Calculated properties

| Crystal | Space group | Case | Method | Remark | Result | experiment |
|---|---|---|---|---|---|---|
| TaMoS$_{2}$Se$_{2}$ | P-6m2 | $\mathrm{Sb_{Mo}}$, -3% biaxial strain in the (0001) plane (indexed on the ordered cell), 1 in 4 | DFT-LDA | doubtful | density of states within about 0.4 eV of the Fermi level 0.584 states/eV per atom | - |
| KB3O5 | Cc | - | r²SCAN | - | density 2.05 g/cm³; energy above competing phases 14 meV/atom; cohesive energy 6.31 eV/atom | - |
| wolframite-type MgWO4 | P2/c | - | r²SCAN | - | mean electron effective mass 3.01 electron masses | - |
| β-Ag$_{2}$Te | P2$_{1}$/c | - | SevenNet-l3i5 (machine-learned potential) | - | volume 23.5 Å³ per atom | volume 22.61 Å³/atom (diffraction) |
| Sn$_{2}$S$_{3}$Se | P2$_{1}$/m | (001)-plane biaxial strain: -2.25%, cell clamped out of plane | PBE0@PBE | - | calculated smallest direct gap 2.235 eV | - |
| Ti$_{3}$Mn$_{3}$H | Fd-3m | double counting: fixed, kelvin: 600 | PBEsol+DMFT at 600 K with a fixed double counting | - | magnetic ions' share of the states at the poorer edge of the gap by DMFT, taken as 0 if there is no gap or a wide band sets it 0.0 % | - |
| ZnTe with Cu impurities at 10^17.25 cm⁻³, grown at 800 °C under conditions corresponding to 1 on a scale from anion-poor (0) to anion-rich (1) | - | - | r²SCAN | - | log10 of the holes per cm³ 19.04; log10 of the compensating charge per cm³ 13.13; log10 of the solubility per cm³ 20.49; supersaturation -1.08 eV | - |
| SbOBr | C2/m | - | r²SCAN+D4 | - | net magnetic moment 0.00 μB per atom | - |
| LaRh$_{2}$Ge$_{7}$ | Cmmm | - | r²SCAN | - | formation energy -0.38 eV per atom | - |
| Na$_{4}$TiO$_{4}$ | P-1 | - | r²SCAN | - | density 2.70 g/cm³; energy above competing phases -63 meV/atom; cohesive energy 4.57 eV/atom | - |
| Ag$_{2}$BaSe$_{2}$ | I4/mmm | - | r²SCAN | - | net magnetic moment 0.00 μB per atom | - |
| rock-salt PbTe | Fm-3m | +2.4% [001] uniaxial strain, lateral dimensions fixed | GW (G0W0@PBE) | - | calculated smallest direct gap 1.064 eV | unstrained PbTe (rocksalt, Fm-3m): smallest direct gap 0.32 eV (300 K, direct) |
| K$_{2}$Pb$_{2}$O$_{3}$ | I2$_{1}$3 | - | r²SCAN | - | density 5.95 g/cm³; energy above competing phases -55 meV/atom; cohesive energy 3.69 eV/atom | density 5.98 g/cm³ (cubic) |
| Ca$_{2}$Ti$_{3}$O$_{8}$ | C2/m | - | r²SCAN | - | density 3.65 g/cm³; energy above competing phases 9 meV/atom; cohesive energy 6.56 eV/atom | - |
| InAl$_{2}$N$_{3}$ | P3m1 | - | TPSS | - | volume 12.2 Å³ per atom | - |
| GdAlWO$_{6}$ | P-31c | - | HSE | - | volume 12.0 Å³ per atom | - |
| ScNiP | F-43m | - | HSE | - | calculated band gap 0.89 eV | - |
| BaAl$_{4}$ | I4/mmm | - | phonons alone in r²SCAN, at 300 K | - | mean free path of electrons at 300 K in r2SCAN 11.5 nm | - |
| Mg(HF$_{2}$)$_{2}$ | P4/nbm | - | r²SCAN+rVV10 | - | exfoliation energy 12.5 meV/Å² | - |
| MgAs$_{2}$O$_{4}$ | P2$_{1}$ | - | GGA-PBE | - | volume 16.4 Å³ per atom | - |
| ZnPdTeO6 | P312 | gap: HSE06, wavelength: 589, thickness: 500 | r²SCAN with independent particles and HSE06's gap, at long wavelengths | - | long-wave refractive index by independent particles 2.33; long-wave birefringence by independent particles 0.245 | - |
| BaGeP$_{2}$S$_{6}$ | P2$_{1}$ | - | HSE | - | calculated least direct gap 3.53 eV | - |
| InSbSTe$_{2}$ | - | nanosheet, constrained to the BiSbSTe$_{2}$ lattice | DFT-LDA | - | calculated band gap 0.28 eV | - |
| body-centered cubic K | - | ε_[110] = -2%, uniaxial | GGA-PBEsol | - | resistivity at 300 K 6.1 μΩ cm | unstrained K (bcc, Im-3m): resistivity 7 μΩ cm |